CsCl-type CaTl (Pm-3m) by DFT (PBE) => density ρ 6.84 g/cm3, cohesive energy 2.40 eV per atom, Fermi-level density of states 0.51 per eV per atom
KNaWO₂F₄ (P4/nmm) by r2SCAN meta-GGA => density ρ 3.98 g/cm3, cohesive energy 4.83 eV per atom
uranium monoxide (R3̄m), no spin by r2SCAN meta-GGA => cell volume per atom 13.8 A^3/atom [experimental value: UO (Fm-3m): volume = 14.89 Å³/atom (diffraction)]
rock-salt cadmium oxide, at 2 GPa by PET-OMAD-S (machine-learned potential) => cell volume per atom 12.8 A^3/atom [experimental value: CdO (Fm-3m) at ambient pressure: volume = 12.94 Å³/atom (diffraction)]
GaAlSb₂ (P4̄m2) by DFT-LDA => hole conductivity effective mass (directional harmonic mean) 0.097 m_0
bismuth triiodide (P3̄1m) by r²SCAN+rVV10 => formation energy per atom -0.51 eV per atom [experimental value: BiI3 (R-3): formation enthalpy = -151 kJ/mol (298 K)]
Co2GeO4 (Fd-3m) by HSE06 hybrid DFT => formation energy per atom -1.63 eV per atom
BiSbTe₃ (R3m), sheet, 1 layer by PBE+D3(BJ) => cleavage energy 0.48 J/m^2
low-temperature orthorhombic sodium cyanide (Pmmn) by HSE06 hybrid DFT => formation energy per atom -0.19 eV per atom [experimental value: NaCN (Fm-3m): formation enthalpy = -89.8 kJ/mol, or -0.31 eV/atom (298 K)]
orthorhombic calcium chloride (Pnnm) by r²SCAN+rVV10 => formation energy per atom -2.80 eV per atom [experimental value: formation enthalpy = -795.8 kJ/mol, or -2.749 eV/atom (hydrophilite, 298.15 K)]
MgZnTe₂ (P6₃mc) by DFT (PBEsol) => conduction-band effective mass 0.11 m_0
YbHf2O4S (Cmcm) by r2SCAN meta-GGA => density ρ 9.48 g/cm3, decomposition energy ΔEd (compound minus competing phases) 88 meV atom⁻¹, cohesive energy 7.01 eV per atom
UMnSbN (P4/nmm), element: N by PET-OMat, harmonic (on a structure that the potential relaxed and DFT didn't) => frequency of the softest zone-centre optic mode with a machine-learning interatomic potential (negative when imaginary) 75 cm-1, ML-potential frequency of the top Gamma-point phonon excluding the LO shift 490 cm-1, lowest cell-doubling zone-boundary phonon frequency (MLIP, imaginary modes shown as negative) 37 cm-1, highest phonon wavenumber calculated with a machine-learning force field 530 cm-1
Ta3Sb (Pm-3n) by DFT (PBEsol) => K0 204 GPa
La₂AsTe (R3̄m) by r2SCAN meta-GGA => density ρ 6.24 g/cm3, decomposition energy ΔEd (compound minus competing phases) -14 meV atom⁻¹, cohesive energy 5.15 eV per atom, Fermi-level density of states 0.45 per eV per atom
C15 LaPt2 (Fd-3m) by DFT (PBE) => density ρ 14.45 g/cm3, cohesive energy 6.17 eV per atom, Fermi-level density of states 0.31 per eV per atom
Cd₅PbS₅Se (P3m1), at 0.5 GPa by r²SCAN+rVV10 => conduction-band effective mass 0.25 m_0
BaBi₂Po₇ (R3̄m) by r²SCAN+rVV10 => net spin moment 0.00 μB per atom
MnNbC2 (P63/mmc), (10-10) surface, 9.8 Å film by r2SCAN meta-GGA (remark: doubtful) => work function φ 4.31 eV
HoAgSe₂ (P3m1) by HSE06 hybrid DFT (remark: 4f levels left out) => calculated smallest direct band-gap energy Eg,dir 2.61 eV
RbNaAl₂Te₄ (I422) by r²SCAN+rVV10 => net spin moment 0.00 μB per atom
Fe₂Ni (P3̄m1) by DFT (PBEsol) => electronic DOS in a window of about ±0.2 eV centered on the Fermi energy 1.300 states/eV per atom, mean carrier speed at the Fermi energy 2.587 10⁵ m/s, DOS spin polarization near EF -51.06 %, maximum spin magnetic moment on a single atom 2.419 μB
Mg₄Rh₇As₆ (Im3̄m) by DFT (PBEsol) => PBEsol orientation-averaged coefficient of linear thermal expansion α at 300 K in the full quasiharmonic approximation 11.5 ppm/°C, degree of compensation of positive thermal expansion by NTE modes at T = 300 K, calculated with PBEsol 0.0 %
LiSn₃ (I4/mmm) by r2SCAN meta-GGA => density ρ 6.13 g/cm3, decomposition energy ΔEd (compound minus competing phases) 123 meV atom⁻¹, cohesive energy 2.88 eV per atom, Fermi-level density of states 0.37 per eV per atom